Simulation summary

[r2SCAN + spin-orbit coupling] Mg2OSe (space group Pmmn), holes: Seebeck coefficient at 600 K (doping 1e+18 per cm³) = 672 μV/K, Seebeck coefficient at 600 K (doping 1e+19 per cm³) = 474 μV/K, Seebeck coefficient at 600 K (doping 1e+20 per cm³) = 275 μV/K, Seebeck coefficient at 600 K (doping 1e+21 per cm³) = 79 μV/K
[r2SCAN+rVV10 with HSE06 band edges] BaHgSe2 (space group Pmc21), interstitial Se, in the growth that favours it most (remark: further charges may be stable): formation energy with Fermi level at valence band top (charge +2) = 0.16 eV, formation energy with Fermi level at valence band top (charge +1) = 0.53 eV, formation energy with Fermi level at valence band top (charge 0) = 0.96 eV, formation energy with Fermi level at valence band top (charge -2) = 3.96 eV
[DFT (r2SCAN)] RbNiPaS3 (space group Cmcm): energy above hull = 0.0 meV/atom, cohesive energy = 5.03 eV/atom, density = 5.43 g/cm³, formation energy with spin-orbit coupling = -1.591 eV/atom
[DFT (PBEsol)] LiVN2 (space group I-42d), Ti substituting for V, 1 in 10: calculated widest gap near the Fermi level = 1.476 eV, calculated gap between filled and empty levels = 0.000 eV
[r2SCAN+rVV10] RbAuBr4 (space group P21/c), self-trapped electron: trapping energy = 0.33 eV, level below conduction band = 0.77 eV, distortion energy = 0.44 eV, hopping barrier = 0.17 eV
[r2SCAN+U+rVV10] Fe8O9(OH)6 (space group C2/m): largest atomic moment = 3.92 μB, magnetisation = 0.00 T, lead of parallel spins over the best other order = -211.6 meV per magnetic atom
[DFT (r2SCAN)] Cu₂Ti₀.₅La₀.₅In (space group Fm3̄m), substitutionally disordered alloy: formation energy = -0.19 eV per atom
[r2SCAN+rVV10] Ag₂As₂Se₅ (space group C2/m): interband ε2 (0.5 eV) = 16, interband ε2 (0.75 eV) = 11, interband ε2 (1 eV) = 11, interband ε2 (1.25 eV) = 8.7, interband ε2 (1.5 eV) = 9.5, interband ε2 (2 eV) = 7.0
[DFT (PBEsol)] Ba₃Pd₃Zn₃CdSi₂ (space group Cm): lowest optical phonon at the zone centre (negative if imaginary) = 39.71 cm⁻¹
[MACE-MPA-0 (machine-learned potential)] Co₇Ge (space group Fm3̄m) (remark: without LO-TO splitting): highest zone-center phonon = 262 cm⁻¹
[DFT (r2SCAN)] AgNiZn2 (space group P4/mmm), on the lattice of RhNiZn2: resistivity times mean free path, ρλ (mean over directions) = 7.528 10⁻¹⁶ Ω m², resistivity times mean free path, ρλ (in the basal plane) = 7.345 10⁻¹⁶ Ω m², resistivity times mean free path, ρλ (along c) = 7.924 10⁻¹⁶ Ω m²
[r2SCAN+rVV10] La₈Sb₄AsTe₃ (space group R3̄m): nearest neighbours (La–As) = 3.16 Å, nearest neighbours (La–Sb) = 3.20 Å, nearest neighbours (La–Te) = 3.26 Å
[DFT (r2SCAN)] CrRu₃Si₂ (space group P4/mmm): states at the Fermi level = 0.40 per eV per atom
[CHGNet 0.3.0 (machine-learned potential)] PbO₂ (space group I4/m), [110] axis strained uniaxially by -1.5% (remark: without LO-TO splitting): highest zone-center phonon = 555 cm⁻¹; vs observed: unstrained PbO2 (P42/mnm): highest zone-centre phonon = 653 cm⁻¹ (Raman)
[hybrid DFT (HSE06)] amorphous La₂Si₂O₇, N at the O position, ⟨…⟩ over sites (remark: this method failed its lab check; a learned potential made the glass): effective correlation energy U (charge 0) = 0.25 eV
[r2SCAN+U] BaMn(BO3)2 (space group R-3), at 600 K: lattice thermal conductivity = 3.4 W/(m K), isotopically pure lattice thermal conductivity = 3.4 W/(m K), lattice thermal conductivity in 100 nm grains = 2.7 W/(m K), lattice thermal diffusivity = 1.1 mm²/s, isochoric heat capacity = 2.99 MJ/(m³ K), heat capacity weighted anharmonic linewidth percent of frequency = 3.3
[r2SCAN+rVV10] Rb₂InNpBr₆ (space group P2₁/c): site moments (Np) = 3.75 μB
[r2SCAN+rVV10] HoZrSb (space group I4/mmm): shear modulus = 45.1 GPa, Young's modulus = 115 GPa, Poisson ratio = 0.28, density = 8.47 g/cm³, hydrostatic bulk modulus = 85.8 GPa, universal anisotropy index = 0.65
[r2SCAN+rVV10] Cs₂SiP₂ (space group Ibam): electrons per atom (filled shells, Cs 5p) = 5.9, band centre from the valence band top (filled shells, Cs 5p) = -9.60 eV, electrons per atom (filled shells, Si 3p) = 2.5, electrons per atom (filled shells, P 3p) = 4.2, band centre from the valence band top (filled shells, P 3p) = -2.23 eV
[DFT (r2SCAN)] Heusler Ni2MnSn (space group Fm-3m): states at the Fermi level = 0.50 per eV per atom
[rVV10] In₂Ga₂S₃Se (space group Cm), (100)-plane biaxial strain: +1%: lowest optical phonon at the zone centre (negative if imaginary) = 50.86 cm⁻¹
[DFT (r2SCAN)] Y₃IrO (space group Cmcm): mean Bader basin volume (Y) = 16.7 Å³, mean Bader basin volume (Ir) = 36.2 Å³, mean Bader basin volume (O) = 14.5 Å³
[DFT (PBEsol)] LiCa₂Ni₃H₉ (space group P3̄m1): formation energy = -0.48 eV per atom
[DFT (r2SCAN)] Ta₇Si (space group P2₁/m): density = 15.41 g/cm³, energy above competing phases = 27 meV/atom, cohesive energy = 7.76 eV/atom, states at Fermi level = 0.91 per eV per atom
[DFT (r2SCAN)] Ag3S2Br2 (space group C2/m): wavelength (dip in reflectance) = 580 nm, reflectance (dip in reflectance) = 10 %
[DFT (PBEsol)] Mg₂In₃GaO₈ (space group R3̄m): bulk modulus = 146 GPa
[DFT (r2SCAN)] Y₂Ni₄Zn₅ (space group Fmmm): plasma frequency = 3.32 eV, rms Fermi velocity = 3.62 ×10⁵ m/s, resistivity times mean free path = 17.9 ×10⁻¹⁶ Ω m², lowest plasma frequency = 2.64 eV, highest plasma frequency = 4.10 eV, resistivity times mean free path along best axis = 12.5 ×10⁻¹⁶ Ω m²
[DFT (r2SCAN)] Sc₄Ag₃Au₂ (space group P3̄m1): states at the Fermi level = 0.75 per eV per atom
[r2SCAN+U] NiNb₂O₆ (space group P1̄): formation energy = -2.57 eV per atom
[DFT (r2SCAN)] InGa₃N₂As₂ (space group Cm), P = 3 GPa: lattice constant a = 13.05 Å, lattice constant b = 3.724 Å, lattice constant c = 6.280 Å, density = 6.064 g/cm³, mean distance to the nearest neighbour = 2.102 Å
[DFT (r2SCAN)] BaHfSnTe₅ (space group P1̄): volume = 36.6 Å³ per atom
[Meep, on r2SCAN with the gap of HSE06] K₈Ba₄Y₄Se₁₁SI₃Br (space group Pm): wire-grid extinction ratio at 193 nm = 51.2 dB, wire-grid transmittance at 193 nm = 27 %